{"compound": "Tutton salt (NH₄)₂Ni(SO₄)₂·6H₂O", "method": "hybrid DFT (HSE06)", "largest unsigned sphere-projected magnetic moment among nickel sites [Bohr magnetons]": 1.74}
{"compound": "Bi12SiO20", "space_group": "I23", "method": "DFT (r2SCAN)", "incompressibility [GPa]": 53, "measured": "bulk modulus = 63 GPa (powder, synchrotron X-ray diffraction under pressure)"}
{"compound": "ScAu₂In", "space_group": "Fm-3m, cubic", "system": "(331) surface", "method": "DFT (r2SCAN)", "E_surf [J/m^2]": 1.09}
{"compound": "FrNa₂NbO₄", "space_group": "I-42m, tetragonal", "method": "DFT (r2SCAN)", "convex hull distance ΔE_hull [meV/atom]": 58, "density ρ [g/cm^3]": 4.78, "energy of formation including the spin-orbit interaction [eV per atom]": -2.338}
{"compound": "Hf₄MoC₃N₂", "space_group": "R-3m, rhombohedral", "method": "DFT (r2SCAN)", "plasma energy [eV]": 3.89, "√⟨v_F²⟩ [×10⁵ m/s]": 5.59, "figure of merit ρ_0λ [×10⁻¹⁶ Ω m²]": 19.3, "minimum plasma energy ħω_p [eV]": 1.87, "maximum plasma energy ħω_p [eV]": 4.58, "ρλ product along the best axis [×10⁻¹⁶ Ω m²]": 14.0}
{"compound": "Ti₂Pd₃/InGaAs₂(110) Schottky junction", "method": "DFT (r2SCAN)", "interface energy per unit area [J/m^2]": 0.54}
{"compound": "Na₃Pm₂(BO₃)₃", "space_group": "Amm2, orthorhombic", "method": "hybrid DFT (HSE06)", "remark": "4f levels left out", "calculated minimum direct band gap [eV]": 5.52}
{"compound": "CaGdON", "space_group": "P4/mmm, tetragonal", "method": "DFT (r2SCAN)", "electron DOS effective mass [m_0]": 0.12, "N_c at room temperature [cm^-3]": 1e+18, "energy of the next same-spin conduction band above the lowest conduction band [eV]": 2.73, "spin splitting between the conduction band edges [eV]": 0.66, "m_h [m_0]": 0.21, "hole density-of-states effective mass [m_0]": 0.40}
{"compound": "BeCd5Te6", "space_group": "P3m1", "system": "-2.4% biaxial strain in the (11-20) plane", "method": "PET-MAD-S 1.6 (machine-learned potential)", "mean atomic volume [Å3/atom]": 32.4}
{"compound": "2H-MoS₂", "space_group": "P6₃/mmc, hexagonal", "system": "tungsten-vacancy pair (W_Mo–V_Mo)", "method": "hybrid DFT (HSE06)", "remark": "W_Mo–v_Mo(-3) may not be converged; shallow levels aren't counted", "lowest stable net charge [e]": -3}
{"compound": "NiGe₆", "space_group": "P2₁, monoclinic", "method": "DFT (r2SCAN)", "E_form [eV per atom]": -0.01}
{"compound": "Na₄BiPu₃S₈", "space_group": "R-3m, rhombohedral", "method": "DFT (r2SCAN)", "electron DOS effective mass [m_0]": 15, "N_c at room temperature [cm^-3]": 1.4e+21, "energy of the next same-spin conduction band above the lowest conduction band [eV]": 0.00, "spin splitting between the conduction band edges [eV]": 0.62, "hole density-of-states effective mass [m_0]": 23, "effective density of states at the valence band edge at room temperature [cm^-3]": 2.8e+21}
{"compound": "Nb2V5W4", "space_group": "P-1", "method": "DFT (r2SCAN)", "DOS at E_F with SOC [per eV per atom]": 1.01, "atomization energy per atom with SOC [eV per atom]": 6.03}
{"compound": "LuCu₄In", "space_group": "P6₃mc, hexagonal", "method": "DFT (r2SCAN)", "shear modulus [GPa]": 57, "elastic modulus [GPa]": 148}
{"compound": "Sr₃(BO₃)P", "space_group": "P6₃/mmc, hexagonal", "method": "hybrid DFT (HSE06)", "calculated minimum direct band gap [eV]": 3.16}
{"compound": "TlMo₃Te₃", "space_group": "P6₃/m, hexagonal", "method": "r2SCAN+rVV10", "plasma energy [eV]": 1.63, "√⟨v_F²⟩ [×10⁵ m/s]": 7.45, "figure of merit ρ_0λ [×10⁻¹⁶ Ω m²]": 146, "minimum plasma energy ħω_p [eV]": 0.23, "maximum plasma energy ħω_p [eV]": 2.80, "ρλ product along the best axis [×10⁻¹⁶ Ω m²]": 49.6}
{"compound": "NiSe₂", "space_group": "P-3m1, trigonal", "method": "r2SCAN+rVV10", "imaginary part of the dielectric constant due to interband transitions at 0.5 eV": 37, "imaginary part of the dielectric constant due to interband transitions at 0.75 eV": 40, "imaginary part of the dielectric constant due to interband transitions at 1 eV": 32, "imaginary part of the dielectric constant due to interband transitions at 1.25 eV": 34, "imaginary part of the dielectric constant due to interband transitions at 1.5 eV": 29, "imaginary part of the dielectric constant due to interband transitions at 2 eV": 24}
{"compound": "BaIrTeO₆", "space_group": "P312, trigonal", "method": "r2SCAN and HSE06", "highest polar LO phonon frequency [cm^-1]": 684}
{"compound": "Zr₂NiAs₂", "space_group": "P6₃/mmc, hexagonal", "system": "n-type conduction", "method": "r2SCAN + spin-orbit coupling", "remark": "The undoped crystal's own electrons and holes change the coefficient by 10 μV/K or more up to 10²¹ per cm³ at 300 K, up to 10²¹ at 600 K and up to 10²¹ at 900 K, and the second set's often at heavier doping and lower temperature too. Those values hang on the overlap, and on giving electrons and holes the same relaxation time. r2SCAN can close a real gap. HSE06 gives these bands no gap", "Seebeck coefficient at 900 K and a carrier concentration of 1e+18 cm⁻³ [μV/K]": -37, "Seebeck coefficient at 900 K and a carrier concentration of 1e+19 cm⁻³ [μV/K]": -38, "Seebeck coefficient at 900 K and a carrier concentration of 1e+20 cm⁻³ [μV/K]": -39, "Seebeck coefficient at 900 K and a carrier concentration of 1e+21 cm⁻³ [μV/K]": -49}
{"compound": "RuZrWN₂", "space_group": "R3m, rhombohedral", "method": "RPA@PBEsol", "remark": "doubtful: it includes the strain energy of another functional's geometry", "E_form [eV per atom]": -0.44}
{"compound": "chalcopyrite BeSiAs₂", "system": "(110) surface", "method": "DFT (r2SCAN)", "E_surf [J/m^2]": 1.00}
{"compound": "NaZn2InCl6", "space_group": "C2/c", "method": "r2SCAN+rVV10", "calculated bandgap [eV]": 3.47}
{"compound": "ZnCm₂Po₂O₆(SO₄)₂", "space_group": "P-1, triclinic", "method": "DFT (r2SCAN)", "M_tot [μB per formula unit]": 0.00}
{"compound": "SbTeI", "space_group": "C2/m, monoclinic", "method": "r2SCAN-L", "lattice parameter a [angstrom]": 14.584, "b lattice parameter [angstrom]": 4.304, "unit cell dimension c [angstrom]": 9.724, "lattice angle β [deg]": 130.22, "measured": "a = 13.698, b = 4.229, c = 9.191 Å (monoclinic, single crystal, single-crystal XRD, on the paper's own axes)"}